MS0 gives Al4 Ni3 Ru2 W1 (P4mm, #99) (+2% [110] uniaxial strain) an average DOS within approximately ±0.2 eV of the Fermi level of 0.585 states/eV per atom.

r2SCAN with HSE06 band edges predicts that a Cl-for-O substitution in Na2 O7 Sb4 (C2/c, #15) (8f (0.21, 0.32, 0.04)) (remark: further charges may be stable) has an emission FWHM at 300 K for hole capture in charge state -1 of 0.56 eV.

r2SCAN with HSE06 band edges gives Fe on Ge's site in Be2GeSiAs4 (I-4) an E_ZPL (electron capture, initial charge 0) of 0.92 eV, a reorganization energy for electron capture by the q = 0 defect of 0.13 eV, a mean phonon energy Eph for capture of an electron by the 0 charge state of 49 meV, a lower bound on the HR factor for electron capture at charge 0 of 2.6, a classical barrier for electron capture by multiphonon emission at a center of charge 0 of 1.24 eV and a luminescence band maximum for radiative capture of an electron by the defect with charge 0 of 0.79 eV.

GGA-PBEsol predicts that Ge1 Ir1 (Pnma, #62) has an optical reflectivity at a wavelength of 589 nm of 44.78 %, a refractive index n (λ = 589 nm) of 3.403, an optical constant k at λ = 589 nm of 2.295, a refractive index n (λ = 193 nm) of 2.334 and an optical constant k at λ = 193 nm of 2.587.

vdW-DF2 predicts that Ga2 O8 Sc2 Sn1 (C2/m, #12) has a computed bandgap energy of 3.19 eV.

Measurements on ThS2 (Pnma) find a cohesive energy of 6.15 eV per atom (heats of formation), a density of 7.3 g/cm³ (pycnometry) and a formation enthalpy of -626.3 kJ/mol (298 K). r²SCAN gives PbCl2-type thorium(IV) sulfide (Pnma, #62) an E_above_hull of 13 meV atom⁻¹, a cohesive energy per atom of 6.25 eV/atom, a density of 7.24 g/cm^3 and a ΔHf (incl. SOC) of -2.299 eV/atom.

r2SCAN + SOC gives Co3 Pd1 (I4/mmm, #139) a total spin magnetisation (μ₀M_spin) of 1.49 T.

WC predicts that Ag1 Ga1 Sn2 (P4/mmm, #123) has a formation energy per atom of 0.03 eV/atom.

optPBE-vdW predicts that a neutral Au vacancy (site 3 of 3) in Ag1 Au3 Sr2 (Cm, #8) (24-atom cell, chemical potentials of the pure elements) (remark: doubtful: it includes the strain energy of another functional's geometry) has a formation energy of 1.23 eV.

Measurements on B5 Ba1 K1 O9 (P21/c) find a volume of 12.29 Å³/atom (296 K, diffraction). r²SCAN predicts that B5 Ba1 K1 O9 (P2_1/c, #14) has a volume of 12.6 Å^3/atom.

r2SCAN+rVV10 predicts that Bi1 P2 Sr4 (I-42d, #122) has a Bi NQCC (absolute value) of 119 MHz, a max. NQR freq. (Bi) of 19.9 MHz, a principal component of the electric field gradient at the phosphorus site of -2.55 ×10²¹ V/m² and an EFG asymmetry parameter η at the P site of 0.34.

r²SCAN predicts that As2 Cu1 Ho1 (P4/nmm, #129) has an unscreened free-electron (Drude) plasma energy of 5.38 eV, a lowest bare plasma energy over all polarisations of 1.27 eV, a lowest plasmon energy of 17.31 eV, a percentage of solar radiation absorbed by an opaque slab of 46 %, a light transmittance τv of a 10 nm layer of 37 % and a spectral width of the hyperbolic regime of 0.96 eV.